- Ni3PdIn2 (space group #187): r2SCAN volume 16.1 Å3/atom
- Cs4CrAgAs2 (space group #44): r2SCAN volume 37.3 Å3/atom
- FeRu3Ir4 (space group #65), spin-unpolarized: PBE volume 13.8 Å3/atom
- MnIr2Zn (space group #225): r2SCAN volume 13.6 Å3/atom
- CsHgAs (space group #194): HSEsol volume 34.0 Å3/atom
- Ti3Co3Si2Ge (space group #174): PBEsol volume 12.8 Å3/atom
- NaCaIr (space group #216): r2SCAN volume 24.9 Å3/atom
- Na2NiF6 (space group #150): HSE06 volume 13.4 Å3/atom
- Na7Bi2 (space group #224): PBE volume 30.4 Å3/atom
- CrTiS2 (space group #164): PBE volume 14.8 Å3/atom
- LiAlC (space group #166): r2SCAN volume 10.3 Å3/atom
- MgGa (space group #123): r2SCAN volume 18.4 Å3/atom [experiment: MgGa (I41/a): volume = 19.16 Å³/atom (diffraction)]
- cubic CdS (space group #216), -1% biaxial strain parallel to (111): LDA volume 24.1 Å3/atom [experiment: unstrained CdS (F-43m): volume = 24.81 Å³/atom (diffraction)]
- Pd2Pb3 (space group #194): r2SCAN volume 24.1 Å3/atom
- Li2PdCl6 (space group #2): HSE06+D3 volume 20.6 Å3/atom
- ReSbTe (space group C2/m): r2SCAN+rVV10 volume 24.6 Å3/atom
- In2GaP3 (space group #36): LDA volume 23.0 Å3/atom
- La2H3 (space group #166): r2SCAN+rVV10 volume 17.1 Å3/atom
- villiaumite (NaF): PBE+D3 volume 12.6 Å3/atom [experiment: volume = 12.49 Å³/atom (341 K, diffraction)]
- CsNaCuS3 (space group #5): r2SCAN volume 30.0 Å3/atom
- La2ZnO4 (space group Cmce): r2SCAN volume 14.0 Å3/atom
- NaLaAu2Sb2 (space group #187): r2SCAN+rVV10 volume 26.7 Å3/atom
- Nb2N3 (space group #167): r2SCAN volume 11.6 Å3/atom
- WTeSe (space group #164): vdW-DF-cx volume 22.4 Å3/atom